First-principles data

DFT-r2SCAN run on In5PAs2Sb2 (space group Imm2), aluminum-on-indium substitution (next to 2 P and 2 Sb), 20% Al doping finished: calculated largest eigenvalue gap in the neighborhood of the Fermi level = 0.321 eV, calculated HOMO-LUMO energy gap ΔEHL = 0.321 eV
HSE12s run on wolframite indium tantalate (space group P2/c), palladium-on-tantalum substitution, sublattice concentration 1/4 finished: calculated largest eigenvalue gap in the neighborhood of the Fermi level = 2.057 eV, calculated HOMO-LUMO energy gap ΔEHL = 0.620 eV, total spin magnetic moment of the cell = 1 μ_B, maximum local spin moment = 0.383 μ_B
DFT-HSE06 run on GaNaGeS4 (space group I-4) finished: calculated largest eigenvalue gap in the neighborhood of the Fermi level = 3.960 eV, calculated HOMO-LUMO energy gap ΔEHL = 3.960 eV
DFT-HSE06 run on thallium copper indium chloride TlCu2InCl6 (space group R-3) finished: calculated largest eigenvalue gap in the neighborhood of the Fermi level = 2.907 eV, calculated HOMO-LUMO energy gap ΔEHL = 2.907 eV
HSEsol run on Ba3PAs (space group Cmmm) finished: calculated largest eigenvalue gap in the neighborhood of the Fermi level = 0.544 eV, calculated HOMO-LUMO energy gap ΔEHL = 0.544 eV
DFT-HSE06 run on Cs2TeCl4Br2 (space group I4/mmm), neutral Cl vacancy, 36-atom cell finished: calculated largest eigenvalue gap in the neighborhood of the Fermi level = 1.628 eV, calculated HOMO-LUMO energy gap ΔEHL = 1.628 eV, total spin magnetic moment of the cell = 1 μ_B, maximum local spin moment = 0.368 μ_B
DFT-r2SCAN run on In3GaAl2As6 (space group Cm), neutral Al vacancy (site 1 of 2), 36-atom cell (remark: doubtful: the moment doesn't fit the electron count, so bands are partly filled on this k-mesh) finished: calculated largest eigenvalue gap in the neighborhood of the Fermi level = 0.675 eV, calculated HOMO-LUMO energy gap ΔEHL = 0.000 eV
HISS run on iron dititanate (space group Cmcm) (remark: doubtful) finished: calculated largest eigenvalue gap in the neighborhood of the Fermi level = 3.058 eV
r²SCAN+rVV10+SOC run on Zn7S5Te2 (space group P1) finished: calculated largest eigenvalue gap in the neighborhood of the Fermi level = 1.339 eV, calculated HOMO-LUMO energy gap ΔEHL = 1.339 eV
DFT (LDA) run on eulytine (bismuth orthosilicate), gold-on-bismuth substitution, sublattice concentration 1/8 (remark: doubtful) finished: calculated largest eigenvalue gap in the neighborhood of the Fermi level = 2.021 eV [experiment: undoped Bi4Si3O12 (I-43d): optical gap 4.35 eV (single crystal, transmission cut-off wavelength)]
GW (G₀W₀@HSE06) run on Ga2PAs (space group Pmc21) finished: calculated largest eigenvalue gap in the neighborhood of the Fermi level = 1.880 eV, calculated HOMO-LUMO energy gap ΔEHL = 1.880 eV [experiment: GaP0.5As0.5 (alloy, F-43m): band gap 2.05 eV]
DFT-HSE06 run on strontium calcium chromium oxide SrCaCr2O8 (space group I-4m2), neutral interstitial fluorine, 36-site supercell finished: calculated largest eigenvalue gap in the neighborhood of the Fermi level = 2.677 eV, calculated HOMO-LUMO energy gap ΔEHL = 2.677 eV, total spin magnetic moment of the cell = 1 μ_B, maximum local spin moment = 0.576 μ_B